Computed values

## Ca3WO6 in P21/c
revPBE results
lattice parameter a: 5.616 Å
lattice constant b: 5.894 Å
lattice constant c: 9.889 Å
angle β between lattice vectors a and c: 124.49 deg
measured: a = 5.54, b = 5.79 Å (powder XRD, on the paper's own axes)

## CrTi4CN4 in R-3m, No. 166
r2SCAN results
lattice parameter a: 3.005 Å
lattice constant c: 36.38 Å

## o-HfO2 in Pca21, No. 29, -0.5% uniaxial strain along [100]
r2SCAN results
lattice parameter a: 5.220 Å
lattice constant b: 5.038 Å
lattice constant c: 5.064 Å
density ρ: 10.50 g/cm³
mean NN distance: 2.061 Å
shortest bond length from O to its first coordination sphere: 2.032 Å
measured: unstrained HfO2 (phase not stated): density = 10.2 g/cm³

## IrAgNiCo in Pmm2, No. 25, -1% uniaxial strain along [010]
r2SCAN results
lattice parameter a: 2.719 Å
lattice constant b: 4.173 Å
lattice constant c: 4.809 Å
density ρ: 12.71 g/cm³
mean NN distance: 2.544 Å
shortest bond length from Ni to its first coordination sphere: 2.478 Å